Calculated properties

In experiments on ZnGa2GeN4 (alloy, P63mc), the band gap is 3.02 eV. When ZnGa2GeN4 [Pmn21] is calculated with DD-r2SCANH with spin-orbit coupling, the computed VBM–CBM gap is 3.6 eV.
We ran DFT-r2SCAN on MnAg5Br12 [C2/m] and found that its avg. spin mag. moment per Mn integration sphere is 3.88 μ_B.
We ran diffusion Monte Carlo on cohesion (with LDA's fixed nodes) on Ba2SrO3 [P-3m1] and found that its atomisation energy per atom calculated with diffusion QMC is 5.08 eV atom⁻¹.
We ran DFT-r2SCAN on YScIn2N4 [I4/mmm] (at 8 GPa) and found that its average volume per atom is 12 Å3/atom.
When CdZnTe2 [Cm] is calculated with r2SCAN and r2SCAN+rVV10 (remark: signs depend on the cell's orientation), the optical-phonon contribution to the Pockels tensor element r51 is 0.54 pm/V, the optical-phonon contribution to the Pockels tensor element r13 is 0.34 pm/V, the optical-phonon contribution to the Pockels tensor element r11 is 0.17 pm/V, the optical-phonon contribution to the Pockels tensor element r21 is -0.42 pm/V, the optical-phonon contribution to the Pockels tensor element r33 is -0.37 pm/V and the optical-phonon contribution to the Pockels tensor element r62 is -0.30 pm/V.
When Sc2Pd2Sn [P4/mbm] is calculated with DFT-r2SCAN, the computed SOC-corrected band gap is 0.00 eV.
When K2Cu3FeF12 [P-1] is calculated with DFT-HSE06, the computed VBM–CBM gap is 1.2 eV.
We ran DFT-r2SCAN on Sn3RhNi2Sc3 [P-62m] and found that its computed SOC-corrected band gap is 0.00 eV.
We ran DFT-r2SCAN on SnRhMgSc [F-43m] and found that its bulk elastic modulus is 113 GPa.
We ran DFT-r2SCAN on Pt7Mn3 [C2/m] and found that its average QTAIM atomic volume of Mn is 9.8 Å³ and its average QTAIM atomic volume of Pt is 17.1 Å³.
When Ag3Y2La [P4/mmm] is calculated with DFT-r2SCAN, the magnetization is 0.013 T and the spin polarization at the Fermi level is 5 %.
When WCrO4 [Cmmm] is calculated with DFT-HSE06, the largest unsigned sphere-projected magnetic moment among chromium sites is 2.50 μ_B and the largest unsigned sphere-projected magnetic moment among tungsten sites is 0.46 μ_B.
We ran DFT-r2SCAN on Ba2Zn3InAl4 [P-4m2] and found that its rigidity modulus is 36.3 GPa, its elastic modulus (E) is 88.4 GPa, its transverse contraction ratio is 0.22, its calculated density is 4.94 g cm⁻³, its bulk modulus of elasticity is 52.0 GPa and its universal anisotropy is 0.55.
We ran DFT (LDA) on a (0001)-oriented surface of Au2PdMg4 [R-3m] (film thickness 14.6 Å) and found that its WF is 3.7 eV.
We ran DFT-HSE06 on AlIn3N3Sb [Pm] and found that its computed VBM–CBM gap is 0.0 eV.
We ran r2SCAN+rVV10 on CrZnCsSe3 [P21/m] and found that its m(Cr) is 2.95 μ_B.